Formula, Symmetry, Case, Theory, Remark, Result, measured
RaCaGe, "P4/nmm, tetragonal", -, r²SCAN shifted to the HSE06 gap, -, computed onset above band gap 0.01 eV; onset of direct absorption at 10 per μm 1.48 eV; direct absorption at 589 nm 42 per μm; efficiency of an ideal solar cell 0.5 μm thick by direct absorption 13.6 %, -
BaCrCl4, C2/m, -, r²SCAN+U+rVV10, -, quadrupole coupling size (Cr) 0.751 MHz; highest NQR line (Cr) 0.381 MHz; field gradient Vzz (Cl) 7.90 ×10²¹ V/m²; field gradient's asymmetry (Cl) 0.34; quadrupole coupling size (Cl) 15.6 MHz; highest NQR line (Cl) 7.95 MHz, -
SiCl2, C2/c, -, r²SCAN+rVV10, -, hole mass (at 3° from [101]) 3.1 m_e; hole mass (at 19° from [10−1]) 37 m_e, -
Ca3Lu4O9, "R3, rhombohedral", n-type carriers, HSE06+SOC, -, Seebeck coefficient at 900 K (doping 1e+18 per cm³) -526 μV/K; Seebeck coefficient at 900 K (doping 1e+19 per cm³) -330 μV/K; Seebeck coefficient at 900 K (doping 1e+20 per cm³) -149 μV/K, -
CF5NS2, "P-1, triclinic", at 3 gigapascals, r²SCAN+D3(BJ), -, lattice constant a 4.540 Å; lattice constant b 6.889 Å; lattice constant c 7.288 Å; density 2.716 g/cm³; mean distance to the nearest neighbour 1.498 Å; shortest distance from N to its first shell of neighbours 1.217 Å, "CF5NS2 (P-1): a = 4.851, b = 7.407, c = 7.946 Å (single crystal, low-temperature single-crystal X-ray diffraction, on the paper's own axes)"
La3IrAu, "Pnma, orthorhombic", -, r2SCAN meta-GGA, -, plasma frequency 1.94 eV; rms Fermi velocity 2.07 ×10⁵ m/s; resistivity times mean free path 29.2 ×10⁻¹⁶ Ω m²; lowest plasma frequency 1.69 eV; highest plasma frequency 2.18 eV; resistivity times mean free path along best axis 24.1 ×10⁻¹⁶ Ω m², -
MgMn4Si8O22, "P1, triclinic", -, HSE06 hybrid DFT, -, sizes of the largest moments within atomic spheres (Mn) 4.10 μB, -
NaBr·2H2O, P21/c, Gd on Na's site, DD-RSH-CAM, further charges may be stable; 4f levels left out, transition level above valence band (+2/+1) 5.63 eV; transition level below conduction band (+2/+1) 2.58 eV; transition level above valence band (+1/0) 7.35 eV; transition level below conduction band (+1/0) 0.86 eV, -